DFT results

## ordered Ga$_{0.875}$Al$_{0.125}$Bi (F-43m)
r2SCAN+rVV10 results
mean atomic volume: 31.6 Å³/atom

## NaLuSe2 (R-3m)
r²SCAN results
mean atomic volume: 24.5 Å³/atom

## GaAl6P6As (R3m)
GFN1-xTB (tight binding) results
mean atomic volume: 21.6 Å³/atom

## Pd$_5$TeV (P4/mmm), uniaxial strain ∥ [001]: -1.5%
GGA-PBEsol results
mean atomic volume: 16.3 Å³/atom

## N$_3$O$_2$Sc$_5$ (R-3m)
r²SCAN results
mean atomic volume: 11.2 Å³/atom

## Pb$_3$SeTe$_2$ (Immm), biaxial ε$_∥$ = +2%, (001) plane
LDA results
mean atomic volume: 32.0 Å³/atom

## Co$_2$In$_5$Y$_4$ (P2/m)
r²SCAN results
mean atomic volume: 23.6 Å³/atom

## Ge$_4$Hf$_2$Ni$_4$Ti (Immm)
HSE06 results
mean atomic volume: 14.4 Å³/atom

## Ga4AlAs2Sb3 (Imm2), +1% biaxial strain in the (100) plane
GGA-PBEsol results
mean atomic volume: 26.6 Å³/atom

## GeO$_6$SiSn (P312), biaxial ε$_∥$ = -3%, (0001) plane
r²SCAN results
mean atomic volume: 9.3 Å³/atom

## ordered Ga$_{0.75}$In$_{0.25}$As$_{0.5}$Sb$_{0.5}$ (Pmm2)
mBEEF results
mean atomic volume: 27.4 Å³/atom

## AlIr$_5$Ti$_4$ (P4/mmm)
r²SCAN results
mean atomic volume: 14.7 Å³/atom

## AlLi$_2$Pd (F-43m)
optPBE-vdW results
mean atomic volume: 14.3 Å³/atom
measured: volume 13.72 Å³/atom (diffraction)

## CuLaMnP$_2$ (I-4m2)
r²SCAN results
mean atomic volume: 17.9 Å³/atom

## PtTiV$_3$Zr (R3m)
GGA-PBEsol results
mean atomic volume: 15.4 Å³/atom

## N$_4$Sc$_3$Ta (Pm-3m)
r²SCAN results
mean atomic volume: 11.0 Å³/atom